According to DFT (r2SCAN), BaTl₂ (P6₃/mmc) has a ρph(300 K) along the best-conducting direction (r2SCAN) of 33.60 μΩ-cm, a r2SCAN electrical resistivity anisotropy ratio (max/min) of 2.6, a Ziman resistivity ρe-ph at T = 77 K of 9.70 μΩ-cm, a phonon-limited (1/ρ)(dρ/dT) at T = 300 K from r2SCAN of 0.34 % per K, a τ_Drude (300 K, r2SCAN) of 37.7 fs and an unscreened plasma frequency ωp from the r²SCAN functional of 1.75 eV.

According to hybrid DFT (HSE06), YGaS₂ (R3̄m) has a calculated VBM–CBM gap of 1.59 eV.

According to DFT-PBE, hcp Cd (P63/mmc) has an average volume per atom of 22.0 Å^3/atom. In the lab, Cd (P63/mmc) shows a volume of 21.59 Å³/atom (diffraction).

At the DFT (r2SCAN) level, RbSrTiNbO₆ (Pm) shows a density of 5.30 g cm⁻³, a formation energy with respect to competing phases of 25 meV per atom and a cohesive energy of 6.14 eV/atom.

According to DFT-PBE, In₃Al₂As₂Sb₃(100) (Imm2) (4.4 Å thick) has a surface electron affinity of 3.89 eV.

According to DFT-PBEsol, Ga3P2As (I-4m2) has a C33 of 125.1 GPa, a C44 of 62.51 GPa, a ν_VRH of 0.241, an empirically estimated Vickers hardness of 7.487 GPa, a longitudinal sound speed in the polycrystalline material of 5.638 km/s and a shear sound speed (polycrystalline) of 3.292 km/s.

According to DFT (r2SCAN), LaI₂ (Fm3̄m) has a formation energy of -1.55 eV/atom.

At the r2SCAN+U level, LiAgV₂Cl₆ (R3) shows a frozen-geometry energy gain of ferromagnetic over antiparallel order of -7.0 meV per magnetic atom, a Δ(E_AFM − EFM) per +1% volumetric strain of 0.88 meV per magnetic atom, a volume change on going from antiparallel to parallel spin order of 0.35 %, a FM/AFM ratio of local magnetic moment magnitudes of 1.01, a magnitude of the shift in the ferromagnetic stabilization energy relative to antiparallel order for a 1% larger cell volume of 0.88 meV per magnetic atom and an absolute volumetric strain at which the two magnetic states would have equal energy of 5.9 %.

According to r2SCAN+rVV10, InTeCl (C2/m) (remark: without LO-TO splitting) has a top zone-centre optical mode of 297 cm⁻¹.

According to DFT (r2SCAN), RbGa3Ge3Te2 (Amm2) has a formation energy of -0.29 eV/atom.

According to DFT-PBE, ordered Sc₀.₅Al₀.₅N (P3m1) has a calculated smallest valence-to-conduction band gap at the same k-point of 3.234 eV.

According to DFT (r2SCAN), Sc₂GaN₃ (I4/mmm) has a CBM effective mass of 0.30 m₀.

At the r2SCAN+D4 level, H₂SiO (P4̄) shows a total magnetic moment per atom of 0.00 μ_B/atom.

According to DFT (r2SCAN), ordered AlAs₀.₅Sb₀.₅ (P4̄m2) (pressure: 4 GPa) has a calculated smallest valence-to-conduction band gap at the same k-point of 1.083 eV.

According to Boltzmann equation in PET-MAD, on a structure that the potential relaxed and DFT didn't, BaHfAlP₃ (Cmcm) (temperature: 300) has a relative coherence contribution to the lattice thermal conductivity at 300 K (BTE, machine-learned potential) of 3 %, a four-phonon scattering fraction for heat-carrying phonons at 300 K (BTE, MLIP) of 9 % and a phonon mean-free-path at a normalised accumulated thermal conductivity of 0.5 at 300 K (Peierls–Boltzmann equation, ML interatomic potential) of 30.0 nm.

According to PET-OMAD-S (machine-learned potential), hexagonal close-packed Lu (pressure: 1.5 GPa) has a G_Hill of 28.26 GPa, a VRH Young's modulus of 71.98 GPa, a C11 of 95.72 GPa, a C12 of 36.73 GPa, a C13 of 26.49 GPa and a C33 of 105.8 GPa. In the lab, Lu (P63/mmc) at ambient pressure shows a C12 of 32 GPa (single crystal, ultrasonic). In the lab, Lu (hcp, P63/mmc) at ambient pressure shows a shear modulus of 27.2 GPa (300 K), a Young's modulus of 68.6 GPa (298 K), a C11 of 86.23 GPa (single crystal, 300 K), a C13 of 28.1 GPa (single crystal, 147.4 K) and a C33 of 80.86 GPa (single crystal, 300 K, adiabatic).

According to PET-OMAD-S (machine-learned potential), KI (Fm-3m) (at 4 GPa) (remark: without LO-TO splitting) has a top zone-centre optical mode of 150 cm⁻¹. Measurements on KI (Fm-3m) find a highest zone-centre phonon of 101 cm⁻¹ (film, far-infrared transmission).

According to DFT (LDA), Al2TeSe (R3m) has a hole eff. mass (directional harmonic avg.) of 0.298 m₀.

According to DFT-PBE, ordered Zr₀.₅Ti₀.₅O₂ (P2/c) has a density of 5.18 g cm⁻³, a formation energy with respect to competing phases of 26 meV per atom and a cohesive energy of 7.21 eV/atom. As measured, Zr0.5Ti0.5O2 (orthorhombic, Pbcn) has a density of 5.15 g/cm³ (theoretical density from unit cell).

According to LAK, Nb₂MoN₃ (P6̄m2) (remark: doubtful) has a density of electronic states g(E) within roughly 0.4 eV on either side of the Fermi level of 0.302 states/eV per atom.

According to r2SCAN+rVV10, La3Au3Bi4 (I-43d) has a density of 11.10 g cm⁻³, a formation energy with respect to competing phases of -78 meV per atom and a cohesive energy of 4.38 eV/atom.

According to r2SCAN+U, Ni₂(BO₃)(NO₃) (R32) has a density of 4.16 g cm⁻³ and a formation energy with respect to competing phases of 27 meV per atom.

According to r2SCAN+rVV10, rhombohedral BaBiO₃ has an average volume per atom of 16.4 Å^3/atom. In experiments on it, the volume is 16.52 Å³/atom (diffraction).

According to r2SCAN+rVV10, LiBa₂Mg₂Sb₃ (P6₃/mmc) has a formation energy of -1.03 eV/atom.